TlRe3S4Cl2 in P-1
functional: r²SCAN+rVV10
elastic modulus c44: 12.3 GPa
elastic modulus c55: 12.4 GPa
elastic modulus c66: 13.6 GPa
elastic modulus c14: 0.5 GPa
elastic modulus c15: -0.4 GPa
elastic modulus c16: -2.1 GPa

FeBr2F2 in Cmmm
functional: r²SCAN+U+rVV10
EFG Vzz (F): -7.05 ×10²¹ V/m²
asymmetry parameter of the electric field gradient at F: 0.57

TiCo4Al3 in I4/mmm
functional: r2SCAN
net magnetization: 0.00 μB per atom

ordered Rb2Sn0.5Si0.5S3 in Cm
functional: r²SCAN+rVV10
avg. Bader charge (Rb): 0.83 e
avg. Bader charge (Sn): 1.55 e
avg. Bader charge (Si): 2.66 e
avg. Bader charge (S): -1.26 e

diantimony triselenide in C2/m
functional: r²SCAN+rVV10
distance to the convex hull: 16 meV atom⁻¹
atomization energy per atom: 3.01 eV per atom
density: 5.75 g/cm³
ΔEf with SOC: -0.264 eV per atom
expt.: Sb2Se3 (Pnma): cohesive energy = 2.82 eV per atom (heats of formation), formation enthalpy = -128 kJ/mol, or -0.265 eV per atom (at 298.15 K, by direct synthesis calorimetry); Sb2Se3 (orthorhombic, Pnma): density = 5.8 g/cm³

ordered Ga0.25Al0.75Sb in P-43m, cobalt at the aluminum position
functional: r²SCAN+rVV10, against HSE06's band edges
defect acceptor level above the valence band edge: 0.06 eV
energy separation between the deepest defect level and the nearest band edge: 0.06 eV

intermetallic La6Pd5Pt in Immm
functional: r2SCAN
cell volume per atom: 24.7 Å³ per atom

intermetallic MgSc2Ta in Cmmm
functional: HSE06
density of electronic states g(E) within roughly 0.2 eV on either side of the Fermi level: 0.774 states/eV per atom
mean magnitude of the group velocity on the Fermi surface: 2.924 10⁵ m/s

scandium nickel carbide ScNi3C in Pm-3m
functional: r2SCAN
avg. Bader charge (Sc): 1.62 e
avg. Bader charge (Ni): -0.16 e
avg. Bader charge (C): -1.14 e

calcium chromium nitride Ca3CrN4 in Pmn21
functional: HSE06
calculated minimum direct band gap: 2.93 eV
calculated electronic band gap Eg with SOC included: 2.82 eV

Y2MnO2Se2 in Cmc21
functional: r2SCAN
ΔEf: -2.65 eV per atom

intermetallic Hf6CrIn2 in P-62m
functional: r2SCAN
cell volume per atom: 21.4 Å³ per atom

Bi4Ge3O12 in I-43d
functional: HISS
calculated widest DOS gap near the Fermi level EF: 5.775 eV
calculated energy gap between occupied and unoccupied states: 5.775 eV
expt.: band gap = 4.1 eV (eulytite, 298 K, approximate value)

calcium titanium platinum silicide Ca2TiPt4Si3 in P-4m2
functional: r2SCAN
plasma frequency ωp: 3.02 eV
root mean square (RMS) electron velocity on the Fermi surface: 3.11 ×10⁵ m/s
interconnect figure of merit ρλ: 17.8 ×10⁻¹⁶ Ω m²
lowest Drude plasma frequency: 2.42 eV
maximum plasma frequency: 3.28 eV
ρ × λ (best axis): 14.8 ×10⁻¹⁶ Ω m²

intermetallic Sr2Al3Zn in R-3m
functional: r2SCAN
ΔEf: -0.26 eV per atom

Hf2TaNbGe2 in Immm, +1.5% shear strain between [001] and [010]
functional: PBEsol
lowest zone-center optical phonon frequency (negative if imaginary): 90.53 cm-1